With HSE06 hybrid DFT, we obtain for tetragonal magnesium zinc beryllium telluride (MgZn$_2$BeTe$_4$) (I$\bar{4}$) a computed bandgap energy of 2.84 eV. Calculations on rhombohedral BiSbCl$_6$ (R3) with HSE06+D3 yield a computed bandgap energy of 4.03 eV. Calculations on monoclinic AgSb$_2$Se$_3$Br (P2$_1$/m) with r2SCAN meta-GGA yield a computed bandgap energy of 0.85 eV. Calculations on rhombohedral LiAsCl$_6$ (R$\bar{3}$) with HSE06@PBE yield a computed bandgap energy of 2.46 eV. With HSE06 hybrid DFT, we obtain for trigonal BaB$_2$O$_3$F$_2$ (P31m) a computed bandgap energy of 8.94 eV. With HSE06@PBE, we obtain for orthorhombic sodium bromide (NaBr) (Cmcm) a computed bandgap energy of 4.82 eV. In the lab, NaBr (Fm-3m) shows an optical gap of 6.7 eV (lowest absorption peak). Calculations on trigonal rubidium hafnium fluoride (Rb$_2$HfF$_6$) (P$\bar{3}$m1) with HSE06 hybrid DFT yield a computed bandgap energy of 9.53 eV. Calculations on ZrBi (P63/mmc) with DFT (PBE) yield a computed bandgap energy of 0.00 eV. With r2SCAN meta-GGA, we obtain for monoclinic copper phosphide (CuP$_2$) (P2$_1$/c) (+2.4% uniaxial strain along [010]) a computed bandgap energy of 0.97 eV. Experimentally, unstrained CuP2 (P21/c) has a band gap of 1.55 eV (optical absorption edge at room temperature). Calculations on tetragonal LaBi$_2$O$_4$Cl (P4/mmm) with HSE06+D3 yield a computed bandgap energy of 2.15 eV. Experimentally, LaBi2O4Cl (P21/c) has a band gap of 2.79 eV (powder, optical absorption edge). Calculations on trigonal indium aluminum arsenide (InAl$_2$As$_3$) (P3m1) with HSE06@PBE yield a computed bandgap energy of 1.58 eV. Calculations on hexagonal hafnium niobium nitride (HfNbN$_2$) (P6$_3$/mmc) with r2SCAN meta-GGA yield a computed bandgap energy of 0.00 eV.